DFT results

With r2SCAN with HSE06 band edges, we obtain for Zn(Li) in Li₄O₅Se (C2/c, monoclinic) (frac. coords [0.2, 0.34, 0.15], Wyckoff symbol 8f) (remark: further charges may be stable) a zero-phonon line (ZPL) for hole capture at q = -1 of 3.30 eV, a relaxation energy E_rel (hole capture, initial charge -1) of 1.21 eV, a ⟨ħω⟩ (h⁺ capture, initial q = -1) of 59 meV, a lower bound on the Huang–Rhys factor S for hole capture in charge state -1 of 20.5 and an emission peak energy for radiative hole capture in charge state -1 of 2.09 eV.
Calculations on Fe₃Ni₈ (C2/m, monoclinic) with r2SCAN yield a charge-current spin polarization Pj (majority spin positive) of 82 %, a lowest intraband plasma frequency over all polarization directions of 5.68 eV, a max. eigenvalue of the ωp tensor of 5.86 eV, a product of bulk resistivity and electron mean free path of 10.0 10⁻¹⁶ Ω m², a ρλ along the best axis of 9.4 10⁻¹⁶ Ω m² and a resistivity scaling figure of merit ρ0 × λ (worst axis) of 10.7 10⁻¹⁶ Ω m².
Calculations on Y3Mg2Ru (Cmmm) with r2SCAN yield a perceptual lightness L* of 79, an a* of -1, a color parameter b* of 2 and a CIELAB chroma of 2.
Calculations on CdCs₂Rb₂Sb₂ (R-3m, rhombohedral) with r2SCAN+rVV10 yield a modulus of the antimony nuclear quadrupole coupling e²Qq/h of 209 MHz and a highest-frequency Sb NQR line of 62.7 MHz.
With HSE06, we obtain for LaNi2Ga (P63/mmc) a DOS near EF (about ±0.2 eV) of 0.516 states/eV per atom.
Calculations on CoAl6 (Cmcm) with r2SCAN yield a ħω_p of 4.79 eV, a √⟨v_F²⟩ of 5.51 ×10⁵ m/s, a product of resistivity and mean free path of 12.9 ×10⁻¹⁶ Ω m², a lowest Drude plasma frequency of 4.51 eV, an ωp,max of 5.27 eV and a ρλ product along the best axis of 10.9 ×10⁻¹⁶ Ω m².
With r2SCAN, we obtain for BaGaPt (P2₁3, cubic) a calculated energy gap of 0.00 eV.
Calculations on FePdS₂ (P-6m2, hexagonal) (uniaxial strain ε = -2% along [0001]) with HSE06 yield a DOS near EF (about ±0.2 eV) of 0.302 states/eV per atom, a near-EF spin polarization of 45.49 % and a largest local magnetic moment (spin contribution) of 2.684 μ_B.
Calculations on CrNi₄ (I4/m, tetragonal) with PBEsol (remark: doubtful) yield a DOS near EF (about ±0.2 eV) of 1.256 states/eV per atom.
Calculations on Cd₂MgSSe₂ (Cmc2₁, orthorhombic) with r2SCAN+rVV10 yield a hull distance of 42 meV atom⁻¹, a cohesive energy per atom of 3.17 eV per atom and a mass per unit volume of 4.61 g/cm3.
Calculations on CeN₄Pu₂ (Fd-3m, cubic) with HSE06 yield a calculated energy gap of 1.04 eV.
With r2SCAN+rVV10, we obtain for Fm-3m TaN (100) on a Fd-3m YNi₂ (100) substrate an ideal work of separation (W_sep) of 2.92 J/m2, a shortest film–substrate distance of 1.99 Å and a ΔΦ (TaN relative to YNi₂) of -1.16 eV.
With HSE06, we obtain for C₂Cs₂F₃KO₆Pb₂PoSr (P3m1, trigonal) (remark: without spin-orbit coupling) a calculated energy gap of 1.63 eV.
With HSE06, we obtain for Ni₅Ta (Cmmm, orthorhombic) ((001) plane strained biaxially by -1.5%) a calculated energy gap of 0.00 eV.
Calculations on Hᵢ in rhombohedral I₃Sb with r2SCAN+rVV10 with HSE06 band edges yield a transition level ε(+/-) measured from the VBM of 1.31 eV and a transition level ε(+/-) measured down from the CBM of 1.30 eV.
With PET-OMat-S (machine-learned potential), we obtain for a (11-20) slab of MgPd₄ScSn₂ (R-3m, rhombohedral) (4.6 Å slab) a specific surface energy of 0.88 J/m2.
Calculations on ClCuO₂Sr₂ (R-3m, rhombohedral) with r2SCAN yield a root-mean-square displacement of Sr along one axis at 298 K of 0.104 Å, a root-mean-square displacement of Cu along one axis at 298 K of 0.113 Å, a root-mean-square displacement of O along one axis at 298 K of 0.108 Å and a root-mean-square displacement of Cl along one axis at 298 K of 0.120 Å.
With r2SCAN shifted to the HSE06 gap, we obtain for CaLiP (Pnma, orthorhombic) a real part of the refractive index for E ∥ a at 589 nm of 3.02, a RI at 589 nm (along b) of 2.99 and a refractive index n in the crystallographic c direction at λ = 589 nm of 2.99.
Calculations on Al₂GaLaPt (I4mm, tetragonal) with r2SCAN yield a zz component of the La electric-field-gradient tensor in its principal axis system of 8.11 ×10²¹ V/m², a lanthanum electric field gradient (EFG) asymmetry parameter of 0.00, a modulus of the lanthanum nuclear quadrupole coupling e²Qq/h of 40.4 MHz, a highest-frequency La NQR line of 8.65 MHz, a zz component of the Ga electric-field-gradient tensor in its principal axis system of -0.76 ×10²¹ V/m² and a gallium electric field gradient (EFG) asymmetry parameter of 0.00.
Calculations on a (10-10) slab of GaO₃V (P6₃/mmc, hexagonal) (GaO₂-terminated, with V₂O₂ beneath) with r2SCAN+U yield a specific surface energy of 1.14 J/m2.
With r2SCAN, we obtain for Cu2ZnO4 (I41/a) a F_vib including zero-point energy at 50 K of 67 meV atom⁻¹, a F_vib including zero-point energy at 100 K of 65 meV atom⁻¹, a F_vib including zero-point energy at 200 K of 57 meV atom⁻¹, a F_vib including zero-point energy at 298 K of 41 meV atom⁻¹, a F_vib including zero-point energy at 600 K of -44 meV atom⁻¹ and a F_vib including zero-point energy at 1000 K of -213 meV atom⁻¹.
Calculations on ZrPtGe (P-6m2) with r2SCAN yield a volume per atom of 17.3 Å³/atom. In experiments on ZrPtGe (Pnma), the volume is 16.91 Å³/atom (295 K, diffraction).
Calculations on Li(Zn) in NaPZn (P4/nmm, tetragonal) (Δμ at the growth limit of lowest defect ΔHf) with r2SCAN with HSE06 band edges yield a ΔEf(q = 0) with the Fermi energy at the VBM of 0.23 eV and a ΔEf(q = -1) with the Fermi energy at the VBM of 0.26 eV.
With r2SCAN, we obtain for the (10-10) surface of La3NiInS7 (P63) (ending in half a plane of Ni over S) an occupied surface-state energy relative to the VBM of 0.14 eV, an energy of the lowest unoccupied surface state below the CBM of 0.55 eV and an isotropic surface stress f (tensile positive) of -0.3 N/m.
Calculations on Fe₃GaNb₂ (P6₃/mmc, hexagonal) with r2SCAN yield a heat of formation of -0.19 eV per atom.
With r2SCAN, we obtain for Gd₂GeO₅ (Pnma, orthorhombic) (at T = 300 K) a lattice contribution to the thermal conductivity parallel to a of 5.5 W m⁻¹ K⁻¹, a κph ∥ b of 8.8 W m⁻¹ K⁻¹ and a κL along c of 4.9 W m⁻¹ K⁻¹.
With HSE06+BSE, we obtain for InNbO₄ (C2/c, monoclinic) an Eb (lowest direct exciton) of 0.526 eV, a power reflection coefficient at 589 nm of 15.30 % and an optical constant n at 589 nm of 2.285.
Calculations on RuRhPd2 (R3m) with r2SCAN yield a Ru 4d orbital occupancy per atom of 7.1, an occupied Ru 4d band center relative to the Fermi level of -3.23 eV, a Rh 4d orbital occupancy per atom of 8.1, an occupied Rh 4d band center relative to the Fermi level of -3.25 eV, a Pd 4d orbital occupancy per atom of 9.3 and an occupied Pd 4d band center relative to the Fermi level of -2.88 eV.
With r2SCAN, we obtain for CaCu4In8 (I4/mmm) a DOS at the Fermi level of 0.31 per eV per atom.
Calculations on PaHBr2 (R3m) with r2SCAN+rVV10 yield a mean Bader atomic volume of protactinium of 20.4 Å^3, a mean Bader atomic volume of hydrogen of 6.7 Å^3 and a mean Bader atomic volume of bromine of 32.9 Å^3.
Calculations on a (0001) slab of FeNb₄S₈ (P6₃/mmc, hexagonal) (terminated by a half-occupied layer of Fe, with 4 S beneath) with r2SCAN yield an isotropic surface stress f (tensile positive) of -0.1 N/m.
With r2SCAN, we obtain for I₃LiZn (P1, triclinic) a high-frequency dielectric constant ε∞ (r2SCAN) of 3.78.